Calculated properties

| Compound | Symmetry | Case | Method | Remark | Result | experiment |
|---|---|---|---|---|---|---|
| Cr1 Li4 O4 | Cmcm | - | r2SCAN+U | - | shortest Cr–O distance 1.78 angstrom; shortest Li–O distance 1.90 angstrom | - |
| ordered AlP0.2As0.4Sb0.4 | R3m | neutral copper interstitial defect, calculated in a cell of 40 atoms | DFT (PBEsol) | doubtful: the moment doesn't fit the electron count, so bands are partly filled on this k-mesh | total spin moment per cell 0.556 Bohr magnetons; max. atomic spin moment m_s 0.059 Bohr magnetons | - |
| Ag1 Au14 Pd1 | Amm2 | - | r2SCAN meta-GGA | - | PDOS(E_F) of palladium 4d orbitals per eV per atom of Pd 0.39; PDOS(E_F) of silver 4d orbitals per eV per atom of Ag 0.060; PDOS(E_F) of gold 5d orbitals per eV per atom of Au 0.11 | - |
| Mg2 Sn2 Sr1 | I4/mmm | - | DFT (PBEsol) | - | lowest optical-branch frequency at the BZ center (negative for an imaginary mode) 34.39 cm^-1 | - |
| Ag2 Eu1 F8 Na1 | I422 | - | r2SCAN meta-GGA | - | energy above the convex hull 0.0 meV atom⁻¹; E_coh 3.84 eV per atom; crystal density 5.44 g/cc | - |
| B6 Ba7 O18 Zr1 | R-3 | silicon incorporated on the boron sublattice, growth conditions giving the lowest defect formation energy | r2SCAN with HSE06 band edges | further charges may be stable | formation energy with the Fermi level at midgap 0.24 eV | - |
| Br2 Hg3 Te2 | I213 | - | HSE06 hybrid DFT | - | calculated minimum direct band gap 2.66 eV; calculated SOC-corrected band gap 2.47 eV | band gap 2.5 eV |
| Ga2 Mg1 N4 Si1 | I-42m | 300 K | r2SCAN meta-GGA | - | percentage ratio of third-order to harmonic forces under classical thermal sampling 13; 4ph percentage of the scattering rate of heat-carrying modes 2; percentage of κ_lat carried by phonon coherences 0.00 | - |
| Hg2GeSe4 (001)/Co3O4 (100) junction | - | - | r2SCAN+rVV10 | - | work of separation 1.20 J m⁻²; shortest nearest-neighbour distance across the interface 1.86 angstrom; interface dipole (ID) -0.976 eV | - |
| (C6H10N2)Br2 | P-1 | - | r2SCAN+rVV10 | - | Br NQCC (absolute value) 40.4 MHz; highest nuclear quadrupole resonance frequency of bromine 23.1 MHz | - |
| B1 O5 Ti2 | Cmcm | - | r2SCAN meta-GGA | the magnetic order is undecided | largest atom-resolved magnetic moment 0.37 Bohr magnetons; net magnetization 0.14 T; absolute spin polarisation at the Fermi level 100 %; energetic preference for ferromagnetism over the lowest-lying alternative ordering 2 meV per magnetic atom | - |
| Ba2 Ga1 O1 Sr1 | P4/mmm | - | r2SCAN+rVV10 | - | plasma energy 1.91 eV; root-mean-square Fermi velocity 3.56 ×10⁵ m/s; ρλ 49.7 ×10⁻¹⁶ Ω m²; minimum plasma frequency 1.80 eV; maximum plasma frequency 2.12 eV; best-axis ρλ 40.3 ×10⁻¹⁶ Ω m² | - |
| Ge2 Hg1 Li4 Pt1 | P-4m2 | - | r2SCAN meta-GGA | - | E_form -0.5 eV per atom | - |
| ordered Cs0.5Rb0.125K0.375Br | R-3m | - | r2SCAN+rVV10 | - | K NQCC (absolute value) 0.716 MHz; highest nuclear quadrupole resonance frequency of potassium 0.366 MHz | - |
| Ba3 La3 Sc1 Te8 | R-3m | - | r2SCAN+rVV10 | - | calculated bandgap energy 0.0 eV | - |
| LiYMo2O8 | P-1 | electrons | HSE06+SOC | The electrons are so heavy that they may hop rather than move in bands, which the calculation assumes | S at carrier concentration 1e+18 cm⁻³ and T = 900 K -840 μV K⁻¹; S at carrier concentration 1e+19 cm⁻³ and T = 900 K -641 μV K⁻¹; S at carrier concentration 1e+20 cm⁻³ and T = 900 K -443 μV K⁻¹; S at carrier concentration 1e+21 cm⁻³ and T = 900 K -242 μV K⁻¹ | - |